K1 O3 V1 in Pbcm, #57 by r²SCAN0 -> volume per atom 15.5 Å^3/atom; vs experiment: volume 15.87 Å³/atom (diffraction)
O8 Ti1 Zr3 in I-42m, #121 by HSE06, of the electrons alone, at long wavelengths -> Δn 0.118, index of refraction (n) 2.188
Fe2 In1 Ti3 in P4/mmm, #123 by DFT (r2SCAN) -> number of 5p electrons per indium atom in filled states 2.6, centre of gravity of the occupied In 5p states with respect to the Fermi energy -3.20 eV
Bi1 Cu1 O1 Se2 Sr1 in P2_1/m, #11 by r²SCAN + SOC (remark: The undoped crystal's own electrons and holes change the coefficient by 10 μV/K or more up to 10¹⁸ per cm³ at 600 K and up to 10¹⁹ at 900 K, and the second set's often at heavier doping and lower temperature too. Those values, of which some even have their sign reversed, hang on the gap, and on giving electrons and holes the same relaxation time. r2SCAN usually makes a gap too narrow. HSE06 gives these bands a gap of 1.40 eV) -> σ/τ in the direction of maximum conductivity at zero doping and T = 600 K 0.010 ×10¹⁸ per Ω m s, σ/τ in the direction of maximum conductivity at zero doping and T = 900 K 0.23 ×10¹⁸ per Ω m s, undoped conductivity-to-relaxation-time ratio in the second most conductive principal direction at 600 K 0.0018 ×10¹⁸ per Ω m s, undoped conductivity-to-relaxation-time ratio in the second most conductive principal direction at 900 K 0.039 ×10¹⁸ per Ω m s, undoped σ/τ along the least conducting axis at 600 K 8.9e-05 ×10¹⁸ per Ω m s, undoped σ/τ along the least conducting axis at 900 K 0.0024 ×10¹⁸ per Ω m s
Cu2 F9 K3 Zn1 in C2, #5 by r²SCAN+U -> average Bader volume of K 17.6 Å3, average Bader volume of Cu 8.6 Å3, average Bader volume of Zn 8.3 Å3, average Bader volume of F 13.4 Å3
RbMnCl3·2H2O in P-1, #2 by r²SCAN+U -> average Bader volume of Rb 27.6 Å3, average Bader volume of Mn 10.9 Å3, average Bader volume of O 18.3 Å3, average Bader volume of H 2.2 Å3, average Bader volume of Cl 31.7 Å3
Cd1 K2 O7 P2 in C2/c, #15 by DFT (r2SCAN) -> static k value 7.9
Cu1 Hg2 O6 Pt2 in C2/m, #12 by DFT (r2SCAN) -> Fermi-level DOS including spin-orbit effects 0.12 per eV per atom
glassy Fe0.66Co0.11Mo0.1B0.13 by DFT (r2SCAN) (remark: a learned potential made the glass) -> harmonic cV at 500 K 0.438 J/(g K), harmonic cV at 600 K 0.444 J/(g K)
Cd1 Sb2 Zn1 in P2_12_12_1, #19 by hybrid DFT (HSE06) -> calculated VBM–CBM gap 0.50 eV
Ag1 Sn2 in Fm-3m, #225 by DFT (r2SCAN) -> frequency of the lowest Γ-point optical mode (negative values denote imaginary frequencies) 85.67 cm⁻¹
Hg1 Mg1 Se4 Zn2 in I-42m, #121 by r²SCAN and r²SCAN+rVV10 (remark: signs depend on the cell's orientation) -> r63 Pockels coefficient -5.25 pm/V, r41 Pockels coefficient -4.69 pm/V
Ca1 Ga2 in P6_3/mmc, #194, conduction electrons by HSE06 + SOC -> Seebeck coefficient S at T = 600 K and doping concentration 1e+18 cm⁻³ -21 uV/K, Seebeck coefficient S at T = 600 K and doping concentration 1e+19 cm⁻³ -21 uV/K, Seebeck coefficient S at T = 600 K and doping concentration 1e+20 cm⁻³ -23 uV/K, Seebeck coefficient S at T = 600 K and doping concentration 1e+21 cm⁻³ -35 uV/K
amorphous SnO2, P on O's site, mean over sites by hybrid DFT (HSE06) (remark: this method failed its lab check; a learned potential made the glass; only 1 of 6 sites gave a value) -> (1+/0) defect level above the top of the valence band 3.21 eV, (1+/0) defect level below the bottom of the conduction band -0.80 eV, (0/1−) defect level above the top of the valence band 3.07 eV, (0/1−) defect level below the bottom of the conduction band -0.66 eV
Hg1 Mg1 P4 Si2 in I-4, #82 by DFT (r2SCAN) -> 1D u_rms(Mg) at 0 K 0.060 Å, 1D u_rms(Hg) at 0 K 0.040 Å, 1D u_rms(Si) at 0 K 0.048 Å, 1D u_rms(P) at 0 K 0.049 Å
Ge3 Lu5 O1 in P6_3/mcm, #193 by DFT (r2SCAN) -> spectral reflectance R(λ) at 450 nm 45 %, spectral reflectance R(λ) at 550 nm 40 %, spectral reflectance R(λ) at 633 nm 41 %, spectral reflectance R(λ) at 650 nm 41 %
La2Th2S7 in Imm2 by r²SCAN shifted to the HSE06 gap -> calculated onset–gap separation (E_onset − E_gap) 1.20 eV, energy at which direct absorption first reaches 10 per micrometre 3.26 eV, α at 589 nm (direct transitions only) 0.35 per μm, ideal PCE at 0.5 μm absorber thickness (direct transitions only) 8.7 %
La1 Pt2 Sc1 Zn1 in I-4m2, #119, (001) plane strained biaxially by -1.5% by hybrid DFT (HSE06) -> frequency of the lowest Γ-point optical mode (negative values denote imaginary frequencies) 73.74 cm⁻¹
interface of Pb0.5Ca0.5SnO3 with Sr0.5Ba0.5TiO3, pseudomorphic on SrTiO3(001) by a dielectric-dependent hybrid + SOC -> valence band step from the second layer to the first layer 0.530 eV, calculated energy gap of the first layer 3.514 eV, calculated energy gap of the second layer 3.300 eV
Mg1 Rh1 Y1 in Pnma, #62 by DFT (r2SCAN) -> bare Drude plasma energy 3.78 eV, lowest bare plasma energy over all polarisations 3.44 eV, lowest plasmon energy ħω_pl 12.22 eV, −ε′/ε″ (633 nm) 0.12, opaque-surface solar absorptance α_sol 40 %, daylight transmission at 10 nm thickness 23 %
Br2 Cu2 P8 Se3 in Pbcm, #57 by hybrid DFT (HSE06) -> calculated VBM–CBM gap 2.20 eV
Ta2VSnSe8 in P3m1, -2% uniaxial strain along [11-20] by r²SCAN+rVV10 -> mean lateral strain ε_lat 0.541 %
K1 O2 Pu1 in P6_3/mmc, #194 by DFT (r2SCAN) -> in-plane (ab) electron effective mass 6.6 m₀, electron effective mass along c 14 m₀
In2 S2 Se2 Sr1 in Cccm, #66 by r²SCAN+rVV10 -> energy above the hull (EAH) 13 meV/atom, energy of cohesion 3.92 eV/atom, density 4.69 g/cm³
Ag1 C1 N1 S1 in R3m, #160, uniaxial strain ∥ [1-100]: +1% by r²SCAN+SOC -> volume per atom 22.7 Å^3/atom; vs experiment: unstrained Ag1 C1 N1 S1 (C2/c): volume 18.00 Å³/atom (293 K, diffraction)
zuktamrurite (FeP2), vacant P site (Va_P) by r²SCAN with HSE06 band edges -> (3+/2+) defect level above the top of the valence band 0.30 eV, (3+/2+) defect level below the bottom of the conduction band 1.27 eV, (2+/1+) defect level above the top of the valence band 0.65 eV, (2+/1+) defect level below the bottom of the conduction band 0.92 eV, (1+/0) defect level above the top of the valence band 0.88 eV, (1+/0) defect level below the bottom of the conduction band 0.69 eV
calcite-type VBO3 in R-3c, #167, start: r²SCAN by G₀W₀@r²SCAN -> spin splitting of the conduction band edge (r2SCAN+G0W0) 1.33 eV, quasiparticle spin splitting of the VB edge in r²SCAN-based G_0W_0 2.98 eV
Rb2ClF6 in I4/mmm by DFT (r2SCAN) -> EFG tensor eigenvalue Vzz for Rb 3.78 ×10²¹ V/m², Rb-site field-gradient asymmetry parameter 0.00, magnitude of the Rb quadrupole coupling constant 12.2 MHz, highest pure quadrupole resonance frequency of rubidium 6.10 MHz, EFG tensor eigenvalue Vzz for Cl -52.7 ×10²¹ V/m², Cl-site field-gradient asymmetry parameter 0.00
AgAlGeS4 in I-4, at 300 K by DFT (r2SCAN) -> frequency at which the normalised accumulated lattice thermal conductivity reaches 50% 26 cm⁻¹, frequency at which the normalised accumulated lattice thermal conductivity reaches 90% 93 cm⁻¹
Ca1 La3 in R-3m, #166 by DFT (r2SCAN) -> maximum sphere-projected spin moment 0.16 Bohr magnetons
Hf1 Si2 Zr1 in P4/mmm, #123, uniaxial strain ∥ [100]: +2% by WC -> average DOS within approximately ±0.2 eV of the Fermi level 0.251 states/eV per atom, Fermi velocity averaged over the Fermi surface 3.753 10⁵ m/s
Li1 Mg1 N4 W1 Y1 in Pna2_1, #33 by DFT (r2SCAN) -> density 5.41 g/cm³, energy of cohesion 5.50 eV/atom